HSE06 hybrid DFT run on V3In intermetallic in P4/mmm, tetragonal finished: theoretical electronic band gap = 0.00 eV [measured: V3In (A15, Pm-3n): band gap 0 eV (a metal, no gap)]
r2SCAN+rVV10 with HSE06 band edges run on magnesium cadmium telluride (MgCd4Te5) in I-4m2, tetragonal, Cd self-interstitial (remark: further charges may be stable) finished: number of unpaired electrons per defect of charge +2 = 0.00, number of unpaired electrons per defect of charge +1 = 1, number of unpaired electrons per defect of charge 0 = 0.00
r2SCAN+rVV10 run on potassium lanthanum promethium telluride (K3La2PmTe6) in C2/m, monoclinic (remark: 4f levels left out) finished: distance to the convex hull = 1 meV per atom, ρ_calc = 4.79 g/cc, formation energy with SOC = -1.708 eV atom⁻¹
r2SCAN with spin–orbit coupling run on lithium calcium gallium nitride (LiCaGaN2) in P2_1/c, monoclinic, electron transport finished: Seebeck coefficient at 300 K and a carrier concentration of 1e+18 cm⁻³ = -337 μV K⁻¹, Seebeck coefficient at 300 K and a carrier concentration of 1e+19 cm⁻³ = -155 μV K⁻¹, Seebeck coefficient at 300 K and a carrier concentration of 1e+20 cm⁻³ = -61 μV K⁻¹, Seebeck coefficient at 300 K and a carrier concentration of 1e+21 cm⁻³ = -51 μV K⁻¹
HSE06 hybrid DFT run on Sn4GeTe4Se in R3m, rhombohedral finished: theoretical smallest direct gap = 0.45 eV, theoretical electronic band gap E_g with SOC included = 0.17 eV, theoretical minimum direct band gap with spin-orbit coupling = 0.30 eV
HSE06 hybrid DFT run on hafnium-oxygen glass (33.3 at.% Hf and 66.7 at.% O), Si incorporated on the Hf site (remark: this method missed its lab check; a learned potential made the glass) finished: SD of vertical charge transition level from E_VBM across defect sites (q: +1 → 0) = 0.50 eV, SD of vertical charge transition level from E_VBM across defect sites (q: -2 → -1) = 0.50 eV
HSE06 hybrid DFT run on KGaPo2 in I4/mcm finished: theoretical smallest direct gap = 1.19 eV, theoretical electronic band gap E_g with SOC included = 0.38 eV
DFT (PBEsol) run on nickel(II) sulfide in Fm-3m, cubic finished: volume = 12.6 A^3/atom [measured: NiS (R3m): volume 13.96 Å³/atom (diffraction)]